Simulation summary

Formula  Space group  System  measured  Functional  Remark  Result
rhombohedral Zr2Nb4Al4C9  R-3m  -  -  r²SCAN  -  elastic shear modulus 165 GPa; Young's modulus E 401 GPa
AgCoP2Se6  P-31c  -  -  an optimally tuned hybrid (PBE-based)  -  optimally tuned α_SR 28.9 %; Wannier spread Ω of the orbital used for tuning 2.61 Å²
cubic K3CoF6  Fm-3m  temperature: 300  -  PET-OMat, anharmonic (SCPH), static frequency at 300 K, on a structure that the potential relaxed and DFT didn't  -  static-limit frequency of the softest q = 0 optical phonon at room temperature from SCPH with a machine-learned force field -45 cm⁻¹
Na3SbS3  R3m  -  -  GGA-PBE  -  total magnetic moment per atom 0.00 μB per atom
tetragonal LuNiCdIn4  P4/mmm  -  -  r²SCAN  -  density ρ 8.93 g cm⁻³; decomposition energy ΔE_d (compound minus competing phases) -7 meV per atom; E_coh 3.13 eV atom⁻¹; density of states at the Fermi level 0.32 per eV per atom
monoclinic CoF3  C2/c  -  -  a study of an altermagnet's splitting in HSE06 (with r2SCAN's k-mesh correction)  from a coarse k-mesh  average altermagnetic splitting ⟨ΔE⟩ from HSE06 0.056 eV
Ca2NbWO6  P21/c  -  -  r²SCAN  -  formation energy from the elements -2.81 eV atom⁻¹
NaYZnSe3  Cmcm  -  -  r2SCAN+rVV10  -  CBM effective mass 0.57 mₑ
hexagonal TiReSe4  P-6m2  at 2 GPa  -  PBE+D3(BJ)  -  a 3.363 Å; cell length c 11.95 Å; density ρ 7.803 g cm⁻³; ⟨d_NN⟩ 2.524 Å; shortest Re–neighbor distance in the first coordination shell 2.516 Å; distance from rhenium to the furthest atom in its first coordination sphere 2.516 Å
rhombohedral KNbO3  R3m  -0.5% uniaxial strain along [0001]  unstrained KNbO3 (P4mm): volume 12.98 Å³/atom (diffraction)  PET-OMAD-S (machine-learned potential)  -  average volume per atom 12.8 A^3/atom
AlAs  -  +3% uniaxial strain along [110]  unstrained AlAs (F-43m): smallest direct gap 3.02 eV (300 K)  revPBE+D3(BJ)  -  calculated E_g^dir 1.885 eV
rhombohedral MgTiS2  R-3m  -  -  r²SCAN  -  density ρ 3.33 g cm⁻³; E_coh 4.59 eV atom⁻¹
tetragonal CdZn2SeTe2  I-4m2  -  -  PET-OMat-S+D3(BJ) (machine-learned potential)  -  VRH shear modulus G 21.69 GPa; VRH-averaged elastic modulus E 56.69 GPa; elastic modulus C11 81.55 GPa; elastic modulus C12 23.40 GPa; elastic modulus C13 40.43 GPa; elastic modulus C33 68.44 GPa
CsNaS  P4/nmm  at 0.5 GPa  -  HSE06@PBE  -  calculated E_g^dir 3.842 eV
tetragonal CsBF4  P4/nbm  -  -  r²SCAN  -  total magnetic moment per atom 0.00 μB per atom
tetragonal ordered Hf0.75Zr0.25O2  I-42m  Bi_Hf (site 1 of 2), 1 in 6  -  PW91  -  cell spin magnetic moment 0.959 μB; largest local spin magnetic moment μ_spin 0.157 μB
tetragonal SrCoF4  I41/a  double counting: following, kelvin: 600  -  PBEsol+DMFT at 600 K  -  magnetic-ion contribution to the states at the poorer edge of the DMFT gap (0 if there is no gap or a wide band sets it) 92 %; mean long-time local moment on cobalt in dynamical mean-field theory 2.9 μB
K2TeO3  P-3  -  -  r2SCAN+rVV10, without spin-orbit coupling  -  CBM effective mass 1.24 mₑ
rhombohedral LiYS2  R-3m  -  -  WC  -  calculated band-gap energy 1.73 eV
alpha-Zr2N2S  -  -  -  GGA-PBE  -  density ρ 5.48 g cm⁻³; decomposition energy ΔE_d (compound minus competing phases) 13 meV per atom; E_coh 6.90 eV atom⁻¹
SrCaLaH7  P3m1  -  -  r²SCAN  -  formation energy from the elements -0.66 eV atom⁻¹
tetragonal NiAg  I41/amd  -  -  PET-OMat-S (machine-learned potential)  -  softest optical mode frequency at q = 0 (negative if unstable) 128.1 cm⁻¹
orthorhombic KCu2S2  Pnma  -  -  r2SCAN+rVV10  -  density ρ 4.27 g cm⁻³; decomposition energy ΔE_d (compound minus competing phases) 33 meV per atom; E_coh 3.74 eV atom⁻¹; density of states at the Fermi level 0.59 per eV per atom
C49 ZrSi2  -  -  -  vdW-DF-cx  -  DOS within ~0.2 eV of E_F 0.236 states/eV per atom